| Compound | Symmetry | Case | Theory | Remark | Result | measured |
|---|---|---|---|---|---|---|
| Hg<sub>2</sub>SiSe<sub>4</sub> | I-4 | - | r2SCAN+rVV10 | - | field gradient Vzz (Si) -0.38 ×10²¹ V/m²; field gradient's asymmetry (Si) 0.00; field gradient Vzz (Se) 17.9 ×10²¹ V/m²; field gradient's asymmetry (Se) 0.73 | - |
| Mg6ZnCoO8 | P4/mmm | at 600 K | r2SCAN+U | - | frequency below which heat is carried in 100 nm grains (50%) 190 cm-1; frequency below which heat is carried in 100 nm grains (90%) 415 cm-1 | - |
| wurtzite-stannite Cu$_2$GeS$_4$Zn | Pmn2$_1$ | - | DD-r2SCANH with spin-orbit coupling | - | calculated band gap 1.83 eV | band gap = 2.25 eV (wurtz-stannite, direct) |
| Ti<sub>8</sub>CrBi<sub>2</sub> | Immm | - | DFT-r2SCAN | - | field gradient Vzz (Cr) 4.83 ×10²¹ V/m²; field gradient's asymmetry (Cr) 0.72; quadrupole coupling size (Cr) 17.5 MHz; highest NQR line (Cr) 9.48 MHz; field gradient Vzz (Bi) 10.3 ×10²¹ V/m²; field gradient's asymmetry (Bi) 0.86 | - |
| CaGa<sub>2</sub>S<sub>2</sub>Se<sub>2</sub> | Cccm | - | DFT-r2SCAN | - | lowest optical phonon at the zone centre (negative if imaginary) 52.87 cm⁻¹ | - |
| RbMgRuBr<sub>6</sub> | P312 | - | r2SCAN+rVV10 | - | net magnetic moment 0.11 μB/atom | - |
| ZnAlAsS | Pmn2<sub>1</sub> | - | the study of doping limits (r2SCAN, against HSE06's band edges) | - | p-type doping limit above the valence-band top 0.31 eV; n-type doping limit below the conduction-band bottom 0.80 eV; higher doping limit 0.80 eV | - |
| Sr3TeS2 | Immm | interstitial Sr | r2SCAN+rVV10 with HSE06 band edges | further charges may be stable | transition level above valence band (+2/+1) 2.48 eV; transition level below conduction band (+2/+1) 0.16 eV; transition level below conduction band (+1/0) 0.04 eV | - |
| CuGaI4 | I-4 | at 2 GPa | r2SCAN+SOC | - | volume 33.2 Å³/atom | CuGaI4 (I-4) at ambient pressure: volume = 35.91 Å³/atom (diffraction) |
| Ca<sub>2</sub>CuF<sub>8</sub> | C2/m | - | r2SCAN and HSE06 | - | highest polar longitudinal frequency 721 cm-1 | - |
| CsVS<sub>3</sub> | P-1 | - | r2SCAN+rVV10 | - | electron mass (at 2° from a) 2.4 m_e; electron mass (at 19° from b) 15 m_e; electron mass (at 10° from the normal to the ab plane) 40 m_e | - |
| RbTlCuAuI4 | C2 | +1% uniaxial strain along [100] | HSE12s | - | lowest optical phonon at the zone centre (negative if imaginary) 19.44 cm⁻¹ | - |
| Cd2Zn3S4Se | R3m | - | DFT-PBEsol | - | hole mass (harmonic mean over directions) 0.339 m_e; shear modulus (Hill average) 24.12 GPa; Young's modulus (Hill average) 64.60 GPa; elastic constant C11 98.78 GPa; elastic constant C12 51.46 GPa | - |
| Na<sub>2</sub>BaP<sub>2</sub>O<sub>7</sub> | R32 | - | DFT-r2SCAN | - | hole mass (in the ab plane) 7.8 m_e; hole mass (along c) 23 m_e | - |
| Mg<sub>5</sub>CdS<sub>6</sub> | C2/m | at a temperature of 300 K | DFT-r2SCAN | - | lattice thermal conductivity (a) 4.5 W/(m K); lattice thermal conductivity (b) 4.3 W/(m K); lattice thermal conductivity (c) 4.7 W/(m K) | - |
| Y<sub>5</sub>HfIr<sub>6</sub> | Cmmm | - | DFT-r2SCAN | - | wavelength (dip in reflectance) 470 nm; reflectance (dip in reflectance) 33 % | - |
| SiSTe | R-3m | - | HSE06+D3(BJ) | - | lowest optical phonon at the zone centre (negative if imaginary) 30.63 cm⁻¹ | - |
| Cu2MgSiSe3S | Cm | Se vacancy, site 2a at 0.64 0 0.23, in the growth that favours it most | r2SCAN with HSE06 band edges | - | formation energy with Fermi level in mid gap 2.42 eV | - |
| CuAl<sub>2</sub>Se<sub>4</sub>(101) surface | I-42m | 4.8 Å slab | DFT-r2SCAN | - | surface energy 0.51 J/m2 | - |
| Ag<sub>2</sub>GeTe<sub>3</sub> | Cmc2<sub>1</sub> | holes | r2SCAN + spin-orbit coupling | The undoped crystal's own electrons and holes change the coefficient by 10 μV/K or more up to 10¹⁸ per cm³ at 300 K, up to 10¹⁹ at 600 K and up to 10²⁰ at 900 K, and the second set's often at heavier doping and lower temperature too. Those values, of which some even have their sign reversed, hang on the gap, and on giving electrons and holes the same relaxation time. r2SCAN usually makes a gap too narrow. HSE06 gives these bands a gap of 0.44 eV | highest power factor over relaxation time (with a coefficient of at least 100 microvolt per K, 300 K) 3.9 ×10¹⁰ W/(m K² s) | - |
| ordered Ta<sub>0.5</sub>Nb<sub>0.5</sub>W<sub>3</sub>(010) surface | Imm2 | 11.2 Å slab | HSE12s | - | calculated band gap 0.00 eV | - |
| CaZn | Pm-3m | - | DFT-HSE06 | without LO-TO splitting | highest zone-center phonon frequency 157 cm-1 | - |
| Ca2Ag2IrO6 | C2/m | - | DFT-r2SCAN | - | electron density of states mass 5.6 m_e; effective density of conduction states at 300 K 3.3e+20 per cm³; distance to the next conduction band of its spin 0.38 eV; hole mass 2.8 m_e; hole density of states mass 3.0 m_e; effective density of valence states at 300 K 1.3e+20 per cm³ | - |
| MnFe3P2 | Pm | - | DFT-r2SCAN | - | volume 11.3 Å³/atom | - |
| CaSn<sub>2</sub>Bi | P4/mmm | - | r2SCAN+rVV10 | - | calculated band gap with spin-orbit coupling 0.00 eV | - |
| CsKAg<sub>2</sub>Te<sub>2</sub> | P-3m1 | - | PBEsol+D3(BJ) | - | hole mass (harmonic mean over directions) 0.139 m_e | - |
| NaH<sub>2</sub>I<sub>3</sub> | Cmc2<sub>1</sub> | - | r2SCAN+rVV10 | - | mean Bader basin volume (Na) 9.9 Å³; mean Bader basin volume (H) 8.0 Å³; mean Bader basin volume (I) 52.5 Å³ | - |
| ZnCdHg2SeTe3 | Pmm2 | - | DFT (LDA) | - | volume 30.5 Å³/atom | - |
| In<sub>2</sub>Te<sub>3</sub> | I4<sub>1</sub>md | tellurium vacancy defect (Vac<sub>Te</sub>), 8b site (0, 0.24, 0.23) | r2SCAN+rVV10 with HSE06 band edges | - | unpaired electrons (charge +2) 0.00; unpaired electrons (charge 0) 0.00; unpaired electrons (charge -1) 1; unpaired electrons (charge -2) 0.00 | - |
| Zn<sub>14</sub>InGa<sub>3</sub>O<sub>20</sub> | P2/m | - | DFT-r2SCAN | - | volume 11.6 Å³/atom | - |
| K<sub>3</sub>Rb<sub>3</sub>H<sub>4</sub>Cl<sub>2</sub> | C2 | - | DFT-PBEsol | without LO-TO splitting | highest zone-center phonon frequency 634 cm-1 | - |
| ordered Hg<sub>0.75</sub>Cd<sub>0.25</sub>S | I-42m | fluorine incorporated on the sulfur sublattice (F<sub>S</sub>), at the chemical potential limit most favorable to the defect | r2SCAN+rVV10 with HSE06 band edges | - | formation energy with Fermi level at valence band top (charge +1) 0.06 eV; formation energy with Fermi level at valence band top (charge 0) 0.88 eV; formation energy with Fermi level at valence band top (charge -1) 2.32 eV | - |